First-principles data

Calculations on triclinic Ga<sub>3</sub>Sr<sub>3</sub>N<sub>5</sub> (#2) (absolute temperature 300 K) with DFT-r2SCAN yield a lattice thermal conductivity (a) of 3.8 W/(m K), a lattice thermal conductivity (b) of 3.4 W/(m K) and a lattice thermal conductivity (c) of 4.0 W/(m K).
With r²SCAN+rVV10 with HSE06 band edges, we obtain for the PdTe<sub>2</sub> (0001)/triclinic HfZrO<sub>4</sub> (101) [baddeleyite (-101)] interface (remark: this method failed a lab check: a barrier's change between two metals on one substrate) an electron barrier of 2.60 eV and a hole barrier of 2.77 eV.
Calculations on monoclinic Ca<sub>3</sub>AsF<sub>3</sub> (#11) with BLYP yield a mean electron mass of 0.48 m_e.
Calculations on orthorhombic Nb<sub>2</sub>CaO<sub>4</sub> (#57) (temperature: 300, mass of: Ca, mass: 137.0) with Boltzmann equation in r²SCAN, with Ca's mass set to 137 yield a mean lattice thermal conductivity at 300 K by the Boltzmann equation in r2SCAN, with one element's mass changed of 22.31 W/(m K), a lattice thermal conductivity in its best direction at 300 K by the Boltzmann equation in r2SCAN, with one element's mass changed of 30.16 W/(m K), a lattice thermal conductivity in its worst direction at 300 K by the Boltzmann equation in r2SCAN, with one element's mass changed of 7.99 W/(m K), a ratio of the best direction's lattice thermal conductivity to the worst's at 300 K by the Boltzmann equation in r2SCAN, with one element's mass changed of 3.78, a mean lattice thermal conductivity with one isotope of each element at 300 K by the Boltzmann equation in r2SCAN, with one element's mass changed of 22.92 W/(m K) and a mean width of the phonons, as a share of their frequency, at 300 K by the Boltzmann equation in r2SCAN, with one element's mass changed of 0.53 %.
With DFT-r2SCAN, we obtain for orthorhombic VTiO<sub>4</sub>(110) surface (#26) (10.4 Å thick layer) a surface energy of 0.50 J/m2.
With DD-RSH-CAM with spin-orbit coupling, we obtain for orthorhombic bismuth metasilicate (#36) a calculated band gap of 4.67 eV.
With DFT-r2SCAN, we obtain for monoclinic ordered NbW<sub>2.5</sub>Mo<sub>2.5</sub> (#12) a resistivity times mean free path along worst axis of 9.85 ×10⁻¹⁶ Ω m².
Calculations on rhombohedral PtNi (#166) with DFT-r2SCAN yield an elastic constant (C11) of 389 GPa, an elastic constant (C13) of 133 GPa, an elastic constant (C33) of 370 GPa, an elastic constant (C44) of 93.0 GPa and an elastic constant (C14) of -31.7 GPa.
With HSE03, we obtain for Ti2AlC MAX phase (P63/mmc) a volume of 13.7 Å³/atom.
Calculations on 3R-MoSeS (R3m) (at 300 K) with r²SCAN+rVV10 yield a lattice thermal conductivity of 47 W/(m K), an isotopically pure lattice thermal conductivity of 53 W/(m K), a lattice thermal conductivity in 100 nm grains of 19 W/(m K), a lattice thermal diffusivity of 25 mm²/s, an isochoric heat capacity of 1.89 MJ/(m³ K) and a heat capacity weighted anharmonic linewidth percent of frequency of 0.24.
Calculations on the point defect Li<sub>Zn</sub> in orthorhombic ordered Mg<sub>0.75</sub>Zn<sub>0.25</sub>O (#65) with r²SCAN with HSE06 band edges (remark: further charges may be stable) yield a unpaired electrons (charge 0) of 1 and a unpaired electrons (charge -1) of 0.00.
With vdW-DF, we obtain for orthorhombic AuPd<sub>2</sub>La(001) surface (#51) (13.7 Å thick layer) a work function of 3.44 eV.
Calculations on tetragonal NiVCaP<sub>2</sub> (#119) with DFT-r2SCAN yield a states at the Fermi level per eV per atom of its element (Ca 3d) of 0.12, a states at the Fermi level per eV per atom of its element (V 3d) of 0.78, a states at the Fermi level per eV per atom of its element (Ni 3d) of 0.29 and a states at the Fermi level per eV per atom of its element (P 3p) of 0.12.
With a dielectric-dependent hybrid + spin-orbit coupling, we obtain for LaAl0.75Y0.25O3/KNbO3 on LaAl0.75Y0.25O3(001) (remark: this method failed a lab check: barrier for electrons) an electron barrier from the first layer into the second of -3.413 eV.
Calculations on tetragonal GaRh<sub>4</sub>MgSc<sub>2</sub> (#123) with DFT-r2SCAN yield a nearest neighbours (Rh–Ga) of 2.68 Å, a nearest neighbours (Sc–Rh) of 2.68 Å and a nearest neighbours (Mg–Rh) of 2.72 Å.
With DFT-r2SCAN, we obtain for an Al<sub>Hf</sub>-Mg<sub>Hf</sub> pair in ordered Hf<sub>0.5</sub>Zr<sub>0.5</sub>O<sub>2</sub> (#7) (atomically ordered alloy) (remark: the host may rearrange around Al_Hf–Mg_Hf(0); the host may rearrange around Mg_Hf(0)) a binding energy (positive if they attract) (Al_Hf(0) + Mg_Hf(0) → Al_Hf–Mg_Hf(0)) of 1.44 eV.
With rVV10, we obtain for the neutral point defect V<sub>Ga</sub> (next to 1 In and 3 Se) in rhombohedral ordered In<sub>0.25</sub>Ga<sub>0.75</sub>Se<sub>0.75</sub>S<sub>0.25</sub> (#160) (32-site supercell, all Δμ = 0 relative to the elemental phases) a defect formation energy of 2.29 eV.
Calculations on Au2PdSn (P4/mmm) with DFT-r2SCAN yield a states at Fermi level with spin-orbit coupling of 0.43 per eV per atom.
Calculations on InN (indium(III) nitride) (-2.4% [11-20] uniaxial strain, lateral dimensions fixed) with vdW-DF2 yield an energy relative to the unstrained cell of 5.889 meV/atom and a uniaxial stress, positive in tension of -4.435 GPa.
With DFT-PBEsol, we obtain for orthorhombic InTi<sub>2</sub>Hf<sub>3</sub> (#65) (under 1.5 GPa) a lowest optical phonon at the zone centre (negative if imaginary) of 99.47 cm⁻¹.
Calculations on AgCO2N6 (P2/c) with DFT-r2SCAN yield a mean Bader charge (Ag) of 0.73 e, a mean Bader charge (C) of 1.14 e, a mean Bader charge (O) of -0.54 e and a mean Bader charge (N) of -0.13 e.
Calculations on tetragonal RuLaGeN (#129) with DFT-r2SCAN yield a quadrupole coupling size (Ru) of 89.9 MHz, a highest NQR line (Ru) of 27.0 MHz, a field gradient Vzz (Ge) of 3.76 ×10²¹ V/m², a field gradient's asymmetry (Ge) of 0.00, a quadrupole coupling size (Ge) of 17.8 MHz and a highest NQR line (Ge) of 2.97 MHz.
Calculations on orthorhombic BeRbCl<sub>3</sub> (#36) with r²SCAN+rVV10 yield an energy above hull of 11 meV/atom, a cohesive energy of 3.73 eV/atom and a density of 2.65 g/cm³.
With DFT-HSE06, we obtain for EuYb2SbBr3 (P4/mmm) a calculated band gap of 1.03 eV.
With DFT-r2SCAN, we obtain for tetragonal CdRu<sub>2</sub>Y<sub>3</sub> (#123) a volume of 21.8 Å³/atom.
Calculations on Sr3RhAmO6 (R-3c) with DFT-r2SCAN yield an energy of formation of -2.64 eV/atom.
With r²SCAN+rVV10, we obtain for C28H40N2 (P-1) an energy above hull of 99 meV/atom, a cohesive energy of 4.65 eV/atom and a density of 1.14 g/cm³.
Calculations on trigonal IrRhCaO<sub>6</sub> (#163) with DFT-r2SCAN yield a field gradient Vzz (Ca) of -1.04 ×10²¹ V/m², a field gradient's asymmetry (Ca) of 0.26, a quadrupole coupling size (Ca) of 1.02 MHz, a highest NQR line (Ca) of 0.217 MHz and a field gradient Vzz (Rh) of 3.42 ×10²¹ V/m².
With DFT-r2SCAN, we obtain for Ru<sub>4</sub>CaP<sub>12</sub> skutterudite a field gradient Vzz (Ca) of 0.00 ×10²¹ V/m², a field gradient Vzz (Ru) of 9.71 ×10²¹ V/m², a field gradient's asymmetry (Ru) of 0.00, a quadrupole coupling size (Ru) of 108 MHz, a highest NQR line (Ru) of 32.4 MHz and a field gradient Vzz (P) of -4.86 ×10²¹ V/m².
Calculations on the SiGe (110)/MgGeP<sub>2</sub> (110) interface with r²SCAN+rVV10 (remark: not checked against measurements) yield a valence offset (film less substrate) of 1.19 eV.
With r²SCAN+rVV10, we obtain for tetragonal MgAg<sub>2</sub>SiSe<sub>4</sub> (#121) an electron mass (in the ab plane) of 0.17 m_e and an electron mass (along c) of 0.20 m_e.
Experimentally, unstrained CuAlO2 (R-3m) has an electronic permittivity of 5.1 (single crystal, in the basal plane, fit to refractive-index dispersion from interference fringes). Calculations on delafossite CuAlO2 (R-3m) (+2% biaxial strain in the (10-10) plane) with DFT-r2SCAN yield a lowest optical phonon at the zone centre (negative if imaginary) of 159.0 cm⁻¹, a mean electronic relative permittivity of 5.243 and a long-wavelength refractive index (mean over directions) of 2.290.